Task: estimate the HSE06, as a correction to r2SCAN+rVV10 result for a Cs2NaSb(0001) slab (P63/mmc).
Answer: surface IP (HSE06) 1.92 eV and EA (HSE06, most stable surface) 0.70 eV

Q: What does PET-OMAD-S (machine-learned potential) give for Ga3BNP3 (Amm2)?
A: The G_Hill is 68.66 GPa, the VRH-averaged elastic modulus E is 170.9 GPa, the Poisson's ratio (Voigt–Reuss–Hill average) is 0.244, the empirical-model Hv is 10.37 GPa, the vL (polycrystal) is 6.800 km s⁻¹ and the transverse acoustic velocity vT in polycrystalline form is 3.955 km s⁻¹.

Q: What does PBEsol give for As6BiK3Se12 (P-3) (+1% strain applied along the [1-100] axis)?
A: The strain energy is 0.213 meV/atom and the uniaxial stress (+ tensile, − compressive) is 0.342 GPa.

Task: estimate the r2SCAN+rVV10 result for Ba2RhP (Amm2).
Answer: Rh-site Vzz -19.9 ×10²¹ V/m², quadrupole asymmetry parameter for rhodium 0.04, P-site Vzz -1.09 ×10²¹ V/m² and quadrupole asymmetry parameter for phosphorus 0.41

Task: estimate the r2SCAN+rVV10 result for Dy(NO3)3 (P21/c).
Answer: bulk interlayer spacing 10.84 Å and d_min (interlayer, atom to atom) 2.91 Å

Task: estimate the r2SCAN+rVV10 shifted to the HSE06 gap result for Ir(SO4)2 (C2/m).
Answer: calculated E_onset − Eg 0.65 eV, direct absorption onset at α = 10 μm⁻¹ 2.38 eV, coefficient of direct absorption for 589 nm light 0.11 per μm and ideal solar cell efficiency for a 0.5 μm thick absorber with direct absorption only 13.0 %

Q: What does HSE06 give for AgCuGaInS4 (I-4)?
A: The calculated minimum direct energy gap is 1.63 eV.

Q: What does r2SCAN give for La2Pd4RhSb3 (P-4m2)?
A: The La-site Vzz is 2.68 ×10²¹ V/m², the quadrupole asymmetry parameter for lanthanum is 0.37, the magnitude of the La quadrupole coupling constant is 13.4 MHz, the highest La NQR frequency is 2.82 MHz, the Rh-site Vzz is 2.01 ×10²¹ V/m² and the quadrupole asymmetry parameter for rhodium is 0.00.

Task: estimate the LDA result for S5SeZr3 (R3) ((0001)-plane biaxial strain: -1%).
Answer: strain energy 2.321 meV/atom and average of the two in-plane principal stresses (tension taken as positive) -1.763 GPa

Q: What does r2SCAN give for Pd6TaW (Pmm2)?
A: The Ta 5d orbital occupancy per atom is 3.7, the occupied Ta 5d band center relative to the Fermi level is -3.26 eV, the W 5d orbital occupancy per atom is 4.8, the occupied W 5d band center relative to the Fermi level is -3.00 eV, the Pd 4d orbital occupancy per atom is 9.2 and the occupied Pd 4d band center relative to the Fermi level is -3.66 eV.

Q: What does r2SCAN give for CoCuGaTi (F-43m) (at p = 4 GPa)?
A: The mean atomic volume is 12 A^3/atom.

Task: estimate the DD-RSH-CAM result for 1T-HfS2 (P-3m1) ([1-100], [11-20] shear strain component = +3.6%).
Answer: calculated electronic band gap 1.8 eV
When unstrained HfS2 (1T, CdI2-type, P-3m1) is measured, the band gap is 1.99 eV (300 K, optical absorption).

Q: What does r2SCAN give for LaN5TiZr2 (P21)?
A: The density ρ is 6.12 g/cm3 and the atomization energy per atom is 6.60 eV/atom.

Task: estimate the r2SCAN+U result for RaNiF4 (Cmc21).
Answer: calculated minimum direct energy gap 4.96 eV and calculated E_gap with SO coupling 4.91 eV

Task: estimate the r2SCAN result for GaO6Sc3 (Cmc21).
Answer: vibrational free energy F_vib at T = 50 K 70 meV/atom, vibrational free energy F_vib at T = 100 K 69 meV/atom, vibrational free energy F_vib at T = 200 K 62 meV/atom, vibrational free energy F_vib at T = 298 K 49 meV/atom, vibrational free energy F_vib at T = 600 K -28 meV/atom and vibrational free energy F_vib at T = 1000 K -186 meV/atom

Q: What does r2SCAN+rVV10 give for spinel MgMn2O4 (I41/amd)?
A: The maximum local moment m_max is 3.23 μB, the magnetization is 0.00 T and the E(lowest non-FM order) − E(FM) is -73 meV per magnetic atom.
Experimentally, MgMn2O4 (phase not stated) has a saturation moment per atom of 0.029 μB (4.2 K, approximate).

Task: estimate the r2SCAN+rVV10 result for Ir3Ge2Te (P21/c) (no spin).
Answer: density ρ 13.86 g/cm3, atomization energy per atom 5.77 eV/atom and D(EF) 0.333 per eV per atom

Q: What does r2SCAN+rVV10 give for F8HfSn2 (C2/m)?
A: The electron affinity (EA) of a single layer is 1.45 eV, the layer thickness d (between outermost atomic centres) is 3.18 Å, the bulk interlayer spacing is 5.24 Å and the d_min (interlayer, atom to atom) is 3.11 Å.

Q: What does r2SCAN+rVV10 give for C12H17NO4S (P21)?
A: The convex hull distance ΔE_hull is 212 meV/atom, the atomization energy per atom is 4.59 eV/atom and the density ρ is 1.56 g/cm3.

Task: estimate the r2SCAN result for Ag3As2O8Sc (C2/m).
Answer: enthalpy of formation -1.5 eV/atom

Q: What does mTASK give for As4MgSi2Zn (Pc)?
A: The harmonic mean of the directional hole effective masses is 0.347 m0.

Task: estimate the r2SCAN+rVV10 result for a WC-type SZr(10-10) slab.
Answer: γ_surf 1.9 J/m²

Q: What does r2SCAN give for Al3Si2Y3 (Cmcm)?
A: The shear elastic modulus is 52.1 GPa, the modulus of elasticity in tension is 128 GPa, the Poisson ratio (ν) is 0.23, the density ρ is 3.89 g/cm3, the bulk modulus is 77.8 GPa and the Ranganathan–Ostoja-Starzewski anisotropy index is 0.46.

Task: estimate the r2SCAN+U result for Br6Pu2Rb (P-31m).
Answer: NN Pu–Br separation 2.96 Å and NN Rb–Br separation 3.46 Å

Q: What does r2SCAN give for cubic double perovskite Ba2MgO6W (evaluated at temperature T = 600 K)?
A: The phonon frequency below which 50% of the heat is carried is 73 cm^-1 and the phonon frequency below which 90% of the heat is carried is 327 cm^-1.

Q: What does r2SCAN+rVV10 with HSE06 band edges give for P-6m2 InSe(0001) on P42/nmc ZrO2(101)?
A: The Ev(InSe) - Ev(ZrO2) is 2.55 eV and the Ec(InSe) - Ec(ZrO2) is -2.04 eV.

Task: estimate the BEEF-vdW result for a La3Ni2RhSn3(10-10) slab (P-62m) (19.2 Å thick).
Answer: E_vac − EF 2.9 eV

Q: What does PBEsol give for GeZn3Zr2 (Pmm2)?
A: The lowest ω_opt(Γ) (< 0 if imaginary) is 82.56 cm^-1.

Task: estimate the HISS result for Sb substituting for P (site 2 of 3) in AsIn6P5 (P-4m2) (sublattice concentration 1/10).
Answer: calculated widest band gap in the vicinity of the Fermi level 1.458 eV and calculated ε(lowest unoccupied) − ε(highest occupied) 1.458 eV

Q: What does PBEsol give for Ta4W5 (I4/mmm)?
A: The density of states N(E) averaged over approximately EF ± 0.2 eV is 0.565 states/eV per atom, the G_Hill is 99.38 GPa, the VRH-averaged elastic modulus E is 265.3 GPa, the elastic constant C11 is 418.0 GPa, the elastic constant C12 is 202.1 GPa and the elastic constant C13 is 182.7 GPa.

Q: What does r2SCAN give for Ca3CuAg2 (Pnma)?
A: The 3d-projected local density of states at the Fermi level per eV per calcium atom is 0.34, the 3d-projected local density of states at the Fermi level per eV per copper atom is 0.043 and the 4d-projected local density of states at the Fermi level per eV per silver atom is 0.019.

Q: What does r2SCAN give for H3La2P (P-3m1)?
A: The NN La–H separation is 2.45 Å, the closest H–H contact distance is 2.55 Å and the NN La–P separation is 2.99 Å.